Computed values

With GGA-PBEsol, we obtain for Ca1 Mg2 Sb2 (P3̄m1) (ε_biax = +1% in the (0001) plane) a V/N of 28.2 Å³ per atom. In experiments on unstrained Ca1 Mg2 Sb2 (P-3m1), the volume is 28.51 Å³/atom (diffraction). Calculations on Li3Au (Fm-3m) with r²SCAN yield a magnetization M of 0.00 μB/atom. With GGA-PBEsol, we obtain for Cd2 Hg1 Pd3 (P4/mmm) a V/N of 16.6 Å³ per atom. With GGA-PBE, we obtain for barium aluminum tantalate (Ba₂AlTaO₆) (P4/mmm) (+5.4% [100]/[001] shear strain) (remark: doubtful) a hole eff. mass (directional harmonic avg.) of 1.519 m_0. Calculations on barium perrhenate (BaRe₂O₈) (R3̄) with r²SCAN (remark: without LO-TO splitting) yield a highest phonon wavenumber at q = 0 (without LO–TO splitting) of 1023 cm⁻¹. With a calculation of effective masses (r²SCAN on HSE06's structure, without spin-orbit coupling), we obtain for Cd1 Hf1 O6 Sn1 Sr1 (R3) a hole effective mass in the lightest direction of 2.92 m_0, a maximum eigenvalue of the hole effective-mass tensor of 4.96 m_0, a splitting between the top two valence bands at the VBM of 0.11 eV, a minimum energy separation to the next conduction band for states near the CBM of 2.82 eV and a minimum energy spacing between the highest and second-highest valence bands near the band edge of 0.00 eV. With r²SCAN, we obtain for Br3 Ca1 I1 Sr1 (P2₁) a static dielectric constant of 8.7. Calculations on Ag1 In2 (R3m) (at 0.5 GPa) with GGA-PBE yield a density of states N(E) averaged over approximately EF ± 0.2 eV of 0.394 states/eV per atom. With GGA-PBEsol, we obtain for sphalerite zinc telluride (ε_biax = -1.2% in the (001) plane) an isotropic aggregate VP of 3.865 km s⁻¹, a shear sound speed (polycrystalline) of 2.039 km s⁻¹ and a Debye characteristic temperature from elastic data of 224.6 K. Experimentally, unstrained ZnTe (F-43m) has a longitudinal speed of sound of 3.8 km/s (298 K) and a Debye temperature of 223 K. With r²SCAN+U+rVV10, we obtain for tungsten pentafluoride (WF₅) (C2/c) a V/N of 13.1 Å³ per atom. Calculations on V_Te[0] (site 3 of 3) in Se1 Te3 Zr2 (P3m1) (24-site supercell) with PBE+D3(BJ) yield an average outward breathing displacement of the defect's nearest neighbours of 0.332 angstrom and a maximum host-atom displacement of 1.355 angstrom. With GGA-PBE, we obtain for B2 Re1 V1 (Amm2) a magnetization M of 0.00 μB/atom. With r²SCAN, we obtain for Ac1 Ba1 Fe1 Mn1 O6 (F4̄3m) a volumetric mass density of 7.75 g/cm^3, a decomposition energy (negative if stable) of 6 meV per atom and an atomisation energy per atom of 5.75 eV/atom. With r²SCAN+rVV10, we obtain for o-silicon diphosphide (Pnma) a computed band gap Eg of 1.51 eV. Experimentally, it has an optical gap of 2.06 eV (5.5 K, A-exciton photoluminescence). With r²SCAN+rVV10, we obtain for Cs2 Hg3 Te4 (Pbcn) a bulk modulus B0 of 19 GPa. With optB86b-vdW, we obtain for HgIBr (Cmc21) a magnetization M of 0.00 μB/atom. With PBE0, we obtain for zinc-blende BP (F-43m) (-1.2% uniaxial strain along [111]) a computed minimum direct band gap of 4.951 eV. Experiment gives BP (F-43m) a smallest direct gap of 4.25 eV (film, photo- and electroreflectance). With r²SCAN+rVV10, we obtain for Ga3N2As (P3m1) a density of states N(E) averaged over approximately EF ± 0.2 eV of 0.114 states/eV per atom, an unscreened plasma energy averaged over polarisation directions of 2.684 eV, an intraband plasma energy for polarisation parallel to the basal plane of 3.020 eV, an ωp ∥ c of 1.838 eV, a product of resistivity and electron mean free path, averaged over directions of 48.86 10⁻¹⁶ Ω m² and a ρ0λ within the basal plane of 39.61 10⁻¹⁶ Ω m². Calculations on K4 S14 Ti3 (C2/c) with r²SCAN+rVV10 yield a pressure coefficient of the mean refractive index of 60.09 10⁻³ per GPa, a highest photoelastic stress coefficient of 42.8 per TPa, a maximum acousto-optic figure of merit M2 for longitudinal waves of 90.35 10⁻¹⁵ s³/kg and a maximum Brillouin figure of merit n⁷p²/(ρv) of 3531.4 10⁻⁹ m² s/kg. Calculations on PbHfO4 (I41/a) with HSE06+D3 yield an E_form of -2.21 eV/atom. Calculations on gadolinium phosphide (GdP) (Fm3̄m) with r²SCAN (remark: the magnetic order is undecided) yield a magnetization M of 0.00 μB/atom. With r²SCAN, we obtain for ScGaN2 (P3m1) (-1% biaxial strain in the (0001) plane) a computed minimum direct band gap of 2.771 eV. With PET-MAD-S 1.6 (machine-learned potential), we obtain for As2 O1 Si2 (Cmc2₁) a bulk modulus B0 of 34 GPa. With GLLB-SC, we obtain for a sheet of YInTe2Cl2 a hole eff. mass (directional harmonic avg.) of 0.767 m_0. Calculations on MgTe (F-43m) with diffusion Monte Carlo on cohesion (with LDA's fixed nodes) yield a diffusion Monte Carlo cohesive energy of 3.07 eV/atom. When MgTe (phase not stated) is measured, the cohesive energy is 571 kJ/mol (heats of formation). With r²SCAN+rVV10, we obtain for tungsten oxytribromide (WOBr₃) (P1̄) (remark: without LO-TO splitting) a highest phonon wavenumber at q = 0 (without LO–TO splitting) of 484 cm⁻¹. With GGA-PBE, we obtain for zinc-blende GaP (F-43m) a static dielectric constant of 12.9. When it is measured, the static permittivity is 11.1 (zincblende, 300 K). With PBE+D3(BJ), we obtain for a nanosheet of Ga1 In1 Se1 Te1 (P3m1) (1L) an energy of cleavage of 0.43 J/m2. With GGA-PBE, we obtain for B4 U1 V1 (Cmmm) a magnetization M of 0.11 μB/atom. Calculations on lithium zirconium nitride (Li₂ZrN₂) (P3̄m1) with rev-vdW-DF2 yield an E_form of -1.28 eV/atom. With GGA-PBEsol, we obtain for Ir1 Ru1 (P4/mmm) (using the NbIr cell parameters) a density of states N(E) averaged over approximately EF ± 0.2 eV of 1.141 states/eV per atom, a Hill-averaged shear modulus GH of 157.6 GPa, a Hill-averaged Young's modulus of 365.8 GPa, an elastic stiffness coefficient c11 of 369.0 GPa, an elastic stiffness coefficient c12 of 44.17 GPa and an elastic stiffness coefficient c13 of 103.0 GPa. With GGA-PBEsol, we obtain for Mg1 O3 Zn2 (I4̄m2) (ε_biax = +1% in the (100) plane) a lowest zone-center optical phonon frequency (negative if imaginary) of 114.5 cm⁻¹, an average κL at room temperature of 30.32 W/(m·K), a κ_lat ⊥ c at room temperature of 33.40 W/(m·K) and a direction-averaged lattice contribution to the thermal conductivity at room temperature with every element isotopically pure of 32.50 W/(m·K).